Computed values

LC-ωPBE predicts that zircon dysprosium vanadate (geometry optimized with r2SCAN) (remark: 4f levels left out) has a computed band gap E_g of 9.96 eV. In experiments on it, the band gap is 3.65 eV (powder, diffuse reflectance).
HSE06 hybrid DFT predicts that aluminium niobate (F-43m) has a computed band gap E_g of 6.62 eV.
DFT (PBEsol) gives Fe2TeSe6 (P42/mnm) a computed band gap E_g of 0.00 eV.
r2SCAN meta-GGA predicts that NbO6ScSn (P42nm) has a computed band gap E_g of 2.67 eV.
r2SCAN meta-GGA predicts that GeSi7 (Cm) has a computed band gap E_g of 0.75 eV.
HSE06 hybrid DFT predicts that HoKSe3Zn (Cmcm) (remark: 4f levels left out) has a computed band gap E_g of 2.99 eV.
HSE06 hybrid DFT predicts that Cl2Co2O3Se (P21/m) has a computed band gap E_g of 4.11 eV.
HSE06 hybrid DFT gives BaBe2O4Zn (P-62c) a computed band gap E_g of 4.38 eV.